ordered In0.2Ga0.4Al0.4P [Imm2, #44] / GGA-PBEsol / bulk elastic modulus 82 GPa
CaScAs [I4/mmm, #139] / r²SCAN / bulk elastic modulus 60 GPa
Ca2P2S6 [P2_1/c, #14] / r²SCAN / bulk elastic modulus 37 GPa
MgTi2O4 [Cmcm, #63] / r2SCAN+rVV10 / bulk elastic modulus 212 GPa
MgZnSiO4 [Imma] / rigid-ion Morse (force field) / bulk elastic modulus 176 GPa
MgMnF6 [R-3, #148] / r2SCAN+U / bulk elastic modulus 32 GPa
HfGe [Cmcm, #63] / r²SCAN / bulk elastic modulus 136 GPa
Sb2Te3 [Pnma, #62] / r2SCAN+rVV10 / bulk elastic modulus 24 GPa; vs measured: Sb2Te3 (R-3m): bulk modulus 40 GPa (equation of state with B' = 4.0)
HoFe2Ge2 [I4/mmm, #139] / r²SCAN / bulk elastic modulus 116 GPa
Hf4PdAg [P4/mmm, #123] / r2SCAN+rVV10 / bulk elastic modulus 136 GPa
LiAg2Al [Fm-3m, #225] / r²SCAN / bulk elastic modulus 82 GPa
Sc5ZrRh4 [P4/mmm, #123] / r²SCAN / bulk elastic modulus 120 GPa
tetragonal TlSe / r2SCAN+rVV10 / bulk elastic modulus 31 GPa; vs measured: bulk modulus 26.8 GPa (TlSe type (TlSe I), polycrystal, 298 K, high-pressure X-ray diffraction)
ZnNiGe2O6 [C2/c, #15] / r2SCAN+U / bulk elastic modulus 125 GPa
Pt4Cu3B3 [I-43d, #220] / r²SCAN / bulk elastic modulus 223 GPa
CuCo11O16 [P2/m] / r2SCAN+U / bulk elastic modulus 216 GPa
Ru2PtNiAl4 [P4mm, #99] / HSE / bulk elastic modulus 202 GPa
Ba2Zn2PSbF2 [P4mm, #99] / GGA-PBEsol / bulk elastic modulus 53 GPa
NbRh2Zn [I4/mmm, #139] / HSE / bulk elastic modulus 230 GPa
BaIrGa3 [I4mm, #107] / r2SCAN+rVV10 / bulk elastic modulus 70 GPa
CaLaAl3O7 [Cmm2, #35] / r²SCAN / bulk elastic modulus 120 GPa
Nb3Mo2WB6 [C2, #5] / MACE-MPA-0 (machine-learned potential) / bulk elastic modulus 335 GPa
CaNi4Si2 [P42/mnm] / r²SCAN / bulk elastic modulus 152 GPa
CuBSSe [I212121] / r²SCAN / bulk elastic modulus 109 GPa
ordered Ba0.5Sr0.5WO4 [I-4m2, #119] / r²SCAN / bulk elastic modulus 61 GPa
K6O2ClBr [Cmmm] / MACE-MPA-0 (machine-learned potential) / bulk elastic modulus 21 GPa
Sr4HfN4 [P-1, #2] / r²SCAN / bulk elastic modulus 76 GPa
MnVS4 [P2/m] / r2SCAN+rVV10 / bulk elastic modulus 42 GPa
HoNi4Cd [F-43m, #216] / r²SCAN / bulk elastic modulus 149 GPa
LiLu2AgMg8S12 [F222, #22] / r²SCAN / bulk elastic modulus 76 GPa
Sc3Ru2Cu [P4/mmm, #123] / r²SCAN / bulk elastic modulus 126 GPa
VFe3Ga [Cmcm, #63] / r²SCAN / bulk elastic modulus 148 GPa